DFT results

r2SCAN+rVV10 gives monoclinic GaTe [#12] an effective mass of electrons along the crystallographic b axis of 0.17 mₑ, an effective electron mass along c* of 0.31 mₑ and an electron m* (∥ a) of 0.72 mₑ. r2SCAN shifted to the HSE06 gap gives monoclinic Pt$_3$Sr$_2$O$_8$ [#12] an index of refraction for 589 nm light polarized perpendicular to the bc-plane of 2.13, a n (E ∥ c, λ = 589 nm) of 2.38 and a refractive index for 589 nm light polarised parallel to the b-axis of 2.39. DFT (PBEsol) gives rhombohedral In$_7$P$_2$As$_2$Sb$_3$ [#160] (under uniaxial strain of +2.4% in the [0001] direction, other dimensions fixed) a min. optical phonon freq. at Γ (imag. as negative) of 21.93 cm-1. r2SCAN+U predicts that MgMn2O4 [I41/a] has an rms displacement of Mg along c at 298 K of 0.071 Å, a u$_{rms}$,⊥c(Mg, 298 K) of 0.074 Å, an rms displacement of Mn along c at 298 K of 0.060 Å, a u$_{rms}$,⊥c(Mn, 298 K) of 0.067 Å, an rms displacement of O along c at 298 K of 0.069 Å and a u$_{rms}$,⊥c(O, 298 K) of 0.078 Å. DFT (PBEsol) gives rhombohedral ordered In$_{0.5}$Al$_{0.5}$P$_{0.75}$As$_{0.25}$ [#160] (uniaxial strain ∥ [0001]: +1%) (remark: without LO-TO splitting) a highest optical phonon frequency at Γ of 429 cm-1. r2SCAN meta-GGA predicts that monoclinic RhFeS$_4$ (001) [#14] has an E$_{surf}$ of 0.54 J m⁻². DFT-LDA gives Cd3Zn2Se2Te3 [Imm2] (+2% biaxial strain in the (010) plane, other dimensions held) a ΔE vs. the undeformed cell of 8.267 meV atom⁻¹ and an average in-plane normal stress (+ tensile, − compressive) of 2.220 GPa. r2SCAN meta-GGA gives tetragonal Pd$_2$Ca$_5$Ge [#140] a n(Pd 4d) per atom summed over filled states of 9.7, a band center ε_4d − E$_F$ of occupied Pd states of -3.07 eV, a n(Ge 4s) per atom summed over filled states of 1.8, a band center ε_4s − E$_F$ of occupied Ge states of -8.01 eV, a n(Ge 4p) per atom summed over filled states of 4.3 and a band center ε_4p − E$_F$ of occupied Ge states of -1.65 eV. r2SCAN meta-GGA gives tetragonal Ga$_2$Zn$_6$Y [#123] a n(Y 4d) per atom summed over filled states of 2.3, a band center ε_4d − E$_F$ of occupied Y states of -2.61 eV, a n(Zn 3d) per atom summed over filled states of 10, a band center ε_3d − E$_F$ of occupied Zn states of -7.98 eV, a n(Ga 4s) per atom summed over filled states of 1.3 and a band center ε_4s − E$_F$ of occupied Ga states of -7.29 eV. r2SCAN+rVV10 gives orthorhombic ordered K$_{1.5}$Na$_{0.5}$Te [#72] a n(K 3p) per atom summed over filled states of 6.0, a normalized first moment of the occupied K 3p projected density of states about the VBM of -13.67 eV, a n(Te 5s) per atom summed over filled states of 1.8, a normalized first moment of the occupied Te 5s projected density of states about the VBM of -8.96 eV, a n(Te 5p) per atom summed over filled states of 5.3 and a normalized first moment of the occupied Te 5p projected density of states about the VBM of -0.51 eV. r2SCAN meta-GGA gives orthorhombic RhBeRbSe$_3$ [#63] an effective electron mass in the c direction of 0.22 mₑ and an electron m* (∥ a) of 21 mₑ. HSE06 hybrid DFT gives Ag3Cu [I4/mmm] (on the lattice of Pd3Cu) a calculated bandgap energy of 0.00 eV. MS0 gives tetragonal Ir$_6$CrMo [#123] a near-Fermi-level density of states (DOS, window half-width ≈ 0.2 eV) of 0.550 states/eV per atom, a spin polarisation in the vicinity of the Fermi level of 35.18 % and a largest local spin magnetic moment μ$_{spin}$ of 2.341 μ_B. r2SCAN meta-GGA predicts that β-Zr$_2$O$_9$P$_2$ has a b-axis hole effective mass of 2.8 mₑ, a m$_h$* along a of 2.8 mₑ and an effective hole mass along the crystallographic c axis of 16 mₑ. DFT (PBEsol) gives Rb2TiCl6 [R-3] (on the lattice of Rb2ZrCl6) an ε(0) of 9.9. In the lab, LaN (Fm-3m) shows a formation enthalpy of -299.2 kJ/mol (cubic, 298 K). r2SCAN meta-GGA predicts that NaCl-type LaN has a formation energy from the elements of -1.52 eV atom⁻¹. HSE06 hybrid DFT gives a Pd interstitial defect ($\mathrm{Pd_{i}}$) in 4H-SiC (remark: further charges may be stable) a no-phonon line energy for electron trapping by the defect in charge state +1 of 2.21 eV, a relaxation energy for electron capture in charge state +1 of 0.52 eV, a mean phonon energy ħω for electron capture at q = +1 of 61 meV, a classical electron capture barrier for charge state +1 of 1.35 eV, a PL peak position for radiative electron capture by the +1 charge state of 1.68 eV and an emission linewidth at 300 K for electron capture by the +1 charge state of 0.46 eV. DFT (PBEsol) gives hexagonal KICl$_2$ (11$\bar{2}$0) [#194] (5.0 Å slab) a surface ionisation energy of 6.30 eV. DFT (PBEsol) gives monoclinic ordered Mg$_{0.75}$Cd$_{0.25}$S$_{0.25}$Se$_{0.25}$Te$_{0.5}$ [#8] (under an applied pressure of 2 GPa) a min. optical phonon freq. at Γ (imag. as negative) of 46.93 cm-1, a direction-averaged optical dielectric constant of 5.730 and a long-wavelength refractive index n$_∞$ averaged over polarisation directions of 2.394. r2SCAN+rVV10 shifted to the HSE06 gap predicts that rhombohedral Sc$_2$Cs$_3$Cl$_9$ [#167] has an ordinary refractive index at 589 nm of 1.78 and a n (E ∥ c, λ = 589 nm) of 1.77. r2SCAN+rVV10 predicts that R-3m Bi2GeTe4(0001) on I41/amd GdVO4(100) has an ideal work of separation (W$_{sep}$) of 0.321 J m⁻², a d$_{min}$ (film–substrate) of 3.10 Å and an interfacial dipole shift of -0.0786 eV. optPBE-vdW gives trigonal In$_2$Cu$_2$Co [#156] a magnetic moment per atom of 0.14 μ_B/atom. r2SCAN meta-GGA predicts that a neutral Ti vacancy in Hf7TiO16 [P1] (Ti-rich) has an energy of formation with atoms fixed at their unrelaxed positions of 17.02 eV and a total magnetic moment change ΔM of 2 μ_B. rev-vdW-DF2 predicts that trigonal Zn$_3$SiS$_2$F$_6$ [#164] has an atomic volume of 16.1 Å3/atom. r2SCAN+rVV10 predicts that tetragonal PbTiO$_3$(210) with an orthorhombic Ti$_6$Ge$_5$(011) overlayer has a d$_{min}$ (film–substrate) of 1.85 Å and an interfacial dipole shift of 0.00 eV. When InNi2La2 (P4/mbm) is measured, the electron–phonon coupling constant is 0.46 (single crystal, by McMillan's formula, McMillan equation) and the superconducting temperature is 0.89 K (on a single crystal). r2SCAN meta-GGA gives tetragonal InNi$_2$La$_2$ [#127] a total e–ph coupling constant of 0.71, a percentage of the electron-phonon coupling constant λ from the three lowest branches of 21 %, a SC transition temperature (Tc) of 2.6 K, an anisotropic T$_c$ of 2.6 K, a T$_c$^McMillan of 2.8 K and a superconducting transition temperature from the Allen–Dynes formula of 2.9 K. HISS gives orthorhombic Au$_2$SrSiSe$_4$ [#23] a calculated bandgap energy of 1.88 eV. r2SCAN, at 300 K with vibrations predicts that Hf3SnO8 [P1] has an equilibrium volume at 300 K (r2SCAN + phonons) of 11.75 Å3/atom. r2SCAN meta-GGA gives La6Ru2Ga [C2/m] an interband imaginary permittivity ε″ at 3 eV of 14 and an interband imaginary permittivity ε″ at 5 eV of 6.9. DFT-LDA gives rhombohedral ordered BaS$_{0.5}$Se$_{0.5}$ [#166] an atomic volume of 32.7 Å3/atom. r2SCAN meta-GGA predicts that a N–Al defect pair ($\mathrm{N_{O}}$–$\mathrm{Al_{Ga}}$) in β-Ga$_2$O$_3$ has a (+/0) CTL above the VBM of 0.58 eV and a (0/-) CTL above the VBM of 1.77 eV. PET-OMat-S (machine-learned potential) gives SrRuIrSe6 [P312] a min. optical phonon freq. at Γ (imag. as negative) of -25.52 cm-1.